Ba2V2Te2O11 (P21/m), (001) facet, top layer O, then V, 2 O, O, BaO and 2 Te
functional: r2SCAN
surface energy: 0.5 J/m²

ordered Cd0.25Zn0.75Se (Amm2)
functional: r²SCAN+rVV10
field gradient Vzz (Cd): -1.57 ×10²¹ V/m²
field gradient's asymmetry (Cd): 0.63

ordered In0.125Ga0.875As (F-43m), indium vacancy defect (Vac_In)
functional: r²SCAN with HSE06 band edges
transition level above valence band (-2/-3): 0.68 eV
transition level below conduction band (-2/-3): 0.37 eV

V3MoS8 (Cm), evaluated at temperature T = 300 K
functional: r²SCAN+rVV10
frequency below which heat is carried (50%): 103 cm-1
frequency below which heat is carried (90%): 198 cm-1

tetragonal Zr2Si(001) grown on cubic TaN(100), fit 2
functional: r²SCAN+rVV10
work of separation: 3.58 J/m²
shortest distance across: 1.83 Å
contact potential: 0.992 eV

Y3RuZn8 (R3m)
functional: r2SCAN
volume: 17 Å³ per atom

Ca5Pd2Sb (I4/mcm)
functional: r2SCAN
volume: 28 Å³ per atom

layered perovskite neodymium dititanate
functional: r²SCAN+D4
volume: 12 Å³ per atom
experiment: volume = 12.26 Å³/atom (293 K, diffraction)